crystal, space group, system, theory, remark, result, observed
wurtzite ZnTe, P63mc, +1.5% biaxial strain in the (11-20) plane, CHGNet 0.3.0 (machine-learned potential), -, mean atomic volume 29.9 Å3/atom, unstrained ZnTe (P63mc): volume = 27.59 Å³/atom (diffraction)
KAuTe, F-43m, -, optB88-vdW, -, formation enthalpy -0.47 eV/atom, -
AlRhZrO5, Cc, -, DFT (r2SCAN), -, crystal density 5.75 g/cm3; E_hull (compound itself excluded from the hull) 118 meV/atom; cohesive energy (E_coh) 6.23 eV/atom, -
TiAgGa, P63/mmc, -, DFT (PBEsol), -, D(E) averaged from about 0.2 eV below to about 0.2 eV above EF 0.894 states/eV per atom, -
BaZn(BO3)F, P-6, "F 1s core level, reference: LiF, in space group 225", DFT (r2SCAN), -, core-level ΔEb 1.14 eV; core-level shift excluding final-state screening 2.52 eV; core-level shift due to final-state effects -1.38 eV, -
Cs2SiH6, Fm-3m, -, hybrid DFT (HSE06), -, ν (Hill average) 0.276; longitudinal wave velocity of the polycrystalline aggregate 2.938 km/s; S-wave velocity of the polycrystalline material 1.635 km/s; elastic-constant Debye temperature TD 209.7 K, -
NbV2C2, R-3m, "(11-20) surface, 9.0 Å film", HSE03, doubtful: it includes the strain energy of another functional's geometry, surface energy σ 3.39 J m-2, -
LaIr3B2, P6/mmm, -, DFT (r2SCAN), -, total e–ph coupling constant 0.86; Σλ_ν/λ for the three lowest phonon branches (ν = 1–3) 72 %; SC transition temperature (Tc) 4.0 K; Tc (anisotropic) 5.3 K; McMillan superconducting critical temperature 4.5 K; superconducting transition temperature from the Allen–Dynes formula 4.8 K, superconducting temperature = 1.65 K
Pd4AuSn, C2/m, -, DFT (r2SCAN), -, average Bader charge of Pd -0.15 e; average Bader charge of Au -0.26 e; average Bader charge of Sn 0.88 e, -
TlAg2SrCl8, P2/m, -, r2SCAN+rVV10, -, b-axis hole effective mass 1.6 m_0; mh* at 10° from [101] 7.2 m_0; mh* at 7° from [10−1] 39 m_0, -
Dy2CdGe2, P4/mbm, holes, hybrid DFT (HSE06), -, Seebeck coefficient at 600 K and a carrier concentration of 1e+18 cm⁻³ 1 μV K⁻¹; Seebeck coefficient at 600 K and a carrier concentration of 1e+19 cm⁻³ 1 μV K⁻¹; Seebeck coefficient at 600 K and a carrier concentration of 1e+20 cm⁻³ 1 μV K⁻¹; Seebeck coefficient at 600 K and a carrier concentration of 1e+21 cm⁻³ 2 μV K⁻¹, -
Sr2LaSi, P21/c, -, DFT (r2SCAN), -, formation enthalpy -0.40 eV/atom, -